Simulation summary

With LDA, we obtain for Sc2S3 (discandium trisulfide) (space group Fddd) (ε_biax = +1.2% in the (001) plane) a calculated smallest valence-to-conduction band gap at the same k-point of 0.920 eV. Experiment gives unstrained Sc2S3 (Fddd) a band gap of 2.8 eV.

Calculations on CuGa3As2Se2 (space group P-4m2) with HSE06 yield a calculated smallest valence-to-conduction band gap at the same k-point of 0.945 eV and a directionally averaged hole effective mass (harmonic mean) of 0.203 m_0.

With HSE06, we obtain for ordered BaMg0.5Cd0.5ZnSe3 (space group C2/m) (ε_biax = -1.6% in the (010) plane) a calculated smallest valence-to-conduction band gap at the same k-point of 2.766 eV.

With HLE16, we obtain for Na4Li4HfZrO8 (space group P-1) a calculated smallest valence-to-conduction band gap at the same k-point of 4.082 eV.

With PBE0, we obtain for TlAuS2 (space group Cmcm) (remark: doubtful: the step to a band edge, which was taken from another method's bands, may not hold here) a calculated smallest valence-to-conduction band gap at the same k-point of 2.272 eV.

Calculations on Pb2ZrSnO6 (space group Pmm2) (ε_biax = +2% in the (001) plane) with AM05 yield a calculated smallest valence-to-conduction band gap at the same k-point of 2.723 eV.

With HSE06, we obtain for CsMg2Zn2As3 (space group Pmmm) a calculated smallest valence-to-conduction band gap at the same k-point of 1.485 eV.

Calculations on Ba2MgCrO6 (space group Fm-3m) with r²SCAN yield a calculated smallest valence-to-conduction band gap at the same k-point of 0.755 eV.

With revM06, we obtain for LaCl3 (space group P63/mmc) a calculated smallest valence-to-conduction band gap at the same k-point of 7.039 eV. In experiments on LaCl3 (P63/m), the optical gap is 6.53 eV (10 K, luminescence excitation spectrum).

Calculations on Ag3TaSSe3 (space group R3m) with LDA yield a calculated smallest valence-to-conduction band gap at the same k-point of 2.073 eV.

Calculations on Be3CdHg3S7 (space group R3m) (+0.5% [0001] uniaxial strain) with PBEsol yield a calculated smallest valence-to-conduction band gap at the same k-point of 0.232 eV.

With r²SCAN, we obtain for ordered Mg0.2Cd0.8Se0.2Te0.8 (space group R3m) a calculated smallest valence-to-conduction band gap at the same k-point of 0.973 eV.

With HSE06, we obtain for CaMgS2 (space group P4/mmm) a calculated smallest valence-to-conduction band gap at the same k-point of 3.284 eV and a directionally averaged hole effective mass (harmonic mean) of 0.462 m_0.

With HSE06, we obtain for B5N3PAs (space group Imm2) (shear strain of +1.5% between the [001] and [100] directions) a calculated smallest valence-to-conduction band gap at the same k-point of 1.199 eV, a strain energy per atom of 1.500 meV per atom and a shear component of the stress tensor of 3.896 GPa.

With B3LYP, we obtain for KLaSe2 (space group P-3m1) a calculated smallest valence-to-conduction band gap at the same k-point of 3.928 eV.

With r²SCAN, we obtain for CuInGa4S8 (space group P-42m) a calculated smallest valence-to-conduction band gap at the same k-point of 1.289 eV.

Calculations on Cs2SiH6 (space group Fm-3m) with HSE06 yield a calculated smallest valence-to-conduction band gap at the same k-point of 3.800 eV and a directionally averaged hole effective mass (harmonic mean) of 1.965 m_0.

Calculations on V2CoIrSi2 (space group P-4m2) (on the lattice of Nb2CoIrSi2) with PBE0 yield a calculated smallest valence-to-conduction band gap at the same k-point of 2.151 eV.

With HSE06, we obtain for BeZn3Te4 (space group R3m) (+2.25% shear strain between [1-100] and [0001]) a calculated smallest valence-to-conduction band gap at the same k-point of 2.567 eV.

Calculations on the (11-20) surface of layered LiRhO2 (space group R-3m) (7.6 Å film) with HSE06 yield a calculated smallest valence-to-conduction band gap at the same k-point of 0.789 eV.

Calculations on Li7TaO6 (space group R3) with HSE06 yield a calculated smallest valence-to-conduction band gap at the same k-point of 6.336 eV.

With GLLB-SC, we obtain for β-gallium mononitride a calculated smallest valence-to-conduction band gap at the same k-point of 3.005 eV. Experimentally, it has a band gap of 3.28 eV (zinc blende, direct).

Calculations on ordered CuAlS0.5Se1.5 (space group C2) with rVV10+U yield a calculated smallest valence-to-conduction band gap at the same k-point of 1.498 eV.

Calculations on ordered Cd0.75Zn0.25Se (space group P-43m) with HSE06 yield a calculated smallest valence-to-conduction band gap at the same k-point of 1.696 eV.